First-principles data

[r2SCAN] rock-salt BaO: electronic dielectric constant = 3.88, vibrational part of the static dielectric constant = 55.4, optical refractive index = 1.97, double refraction = 0.000, optical reflectivity at photon energies below Eg = 0.107, electronic part of the polarisability (αel) = 4.98 Å³ per formula unit; vs observed: electronic permittivity = 3.8 (rock-salt), refractive index = 1.98 (at 589 nm, made by fusion)
[r2SCAN] ZrAuSn2 in P4/mmm: dNN(Au–Sn) = 3.06 Å, dNN(Zr–Sn) = 3.06 Å
[r2SCAN+U] Ba₂CeNbO₆ in C2/m: number of electrons in occupied 4d states per Nb atom = 2.5, centroid of the occupied Nb 4d PDOS (E_VBM = 0) = -6.05 eV, number of electrons in occupied 2p states per O atom = 5.0, centroid of the occupied O 2p PDOS (E_VBM = 0) = -4.52 eV
[HSE06] Sr₂AuO₂F in R-3m: theoretical band gap = 3.89 eV
[r2SCAN+rVV10 with HSE06 band edges] Rb₃GePSe₇ in P-1, substitutional antimony impurity at the selenium site (SbSe), 2i site at (0.04, 0.93, 0.69), under the growth conditions most favorable for the defect: ΔEf(q = +3) with the Fermi energy at the VBM = 0.93 eV, ΔEf(q = +2) with the Fermi energy at the VBM = 1.01 eV, ΔEf(q = +1) with the Fermi energy at the VBM = 0.89 eV, ΔEf(q = 0) with the Fermi energy at the VBM = 1.65 eV, ΔEf(q = -1) with the Fermi energy at the VBM = 3.10 eV
[r2SCAN+rVV10] amorphous N₃₄Si₆₆ (ρ = 3.3 g/cm³) (remark: a learned potential made the glass; the glass is under strong stress): harmonic lattice specific heat CV at 500 K = 0.888 J/g·K, harmonic lattice specific heat CV at 600 K = 0.935 J/g·K
[r2SCAN+U and HSE06] Ca₃Fe₂(SeO₃)₆ in R-3c: ε(0) = 9.1
[HSE06] CaIn2F8 in C2/m, F vacancy, site 4i at 0.19 0 0.81: (+/0) thermodynamic transition level above the valence band edge = 5.81 eV, (+/0) thermodynamic transition level below the conduction band edge = 1.09 eV, (0/−) thermodynamic transition level above the valence band edge = 5.82 eV, (0/−) thermodynamic transition level below the conduction band edge = 1.08 eV
[MACE-MPA-0 (machine-learned potential)] stannite-type Cu₂HgSnS₄, biaxial ε∥ = +0.75%, (001) plane: elastic strain energy = 0.429 meV per atom, direction-averaged in-plane stress σip (positive for tension) = 0.420 GPa
[r2SCAN] Pb₄Se₃Te in R-3m: average volume per atom = 30.7 Å³/atom
[PBEsol ΔSCF, scaled to measurement] GdHO in F-43m: est. first 4f-to-5d transition energy of Ce(III) in absorption = 2.57 eV
[r2SCAN] VP2O6F2 in P-3: density of states N(E) averaged over approximately EF ± 0.4 eV = 0.224 states/eV per atom, spin polarization P close to the Fermi level = 100 %, maximum local spin moment = 1.063 μ_B
[DD-r2SCANH with spin-orbit coupling] PdSe₄S₂I₂ in P-1: theoretical band gap = 1.22 eV
[PBEsol] Pb₂Sn₂S₃Se in R-3m, uniaxial strain ∥ [0001]: -4.5%, transverse dimensions constant: frequency of the lowest Γ-point optical mode (negative values denote imaginary frequencies) = 47.43 cm⁻¹
[r2SCAN with HSE06's shift] amorphous Hf48Al30Zr22 oxide (remark: a learned potential made the glass): theoretical Tauc gap energy ET = 5.423 eV, n(633 nm) = 2.023
[r2SCAN] SrAg5 in P6/mmm: energy below which phonons contribute half of the electrical resistivity at 77 K = 7.7 meV
[HSE06] Lu5In in P4/mmm: theoretical band gap = 0.00 eV
[r2SCAN] Fe₆₀Y₂₅Si₈B₇ glass (remark: a learned potential made the glass): density = 5.969 g/cm³, energy of formation = -0.005 eV/atom
[r2SCAN+rVV10] Sr₃YSe₄ in Cmmm: plasma frequency = 3.24 eV, vF,rms = 6.67 ×10⁵ m/s, electrical resistivity times electron MFP = 31.6 ×10⁻¹⁶ Ω m², minimum plasma energy ħω_p = 3.04 eV, largest intraband plasma frequency = 3.45 eV, figure of merit ρλ along the optimal transport axis = 28.7 ×10⁻¹⁶ Ω m²
[r2SCAN+U+rVV10] TlCoMnCl₆ in P1: energy above hull (E_hull) = 77 meV per atom, density = 3.76 g/cm³, spin-orbit-corrected formation energy per atom = -1.130 eV/atom
[rVV10] InGaAt6 in C2: average volume per atom = 41.5 Å³/atom
[r2SCAN+rVV10] C24H20BNa in I-42m: mean Na Bader volume = 10.4 Å^3, mean B Bader volume = 2.3 Å^3, mean C Bader volume = 11.4 Å^3, mean H Bader volume = 6.7 Å^3
[HISS] HgCd3Se3Te in P3m1, on the lattice of HgZn3Se3Te: theoretical band gap = 0.95 eV
[HSE06] InGaPSb in R3m, +3% uniaxial strain along [11-20]: theoretical band gap = 0.00 eV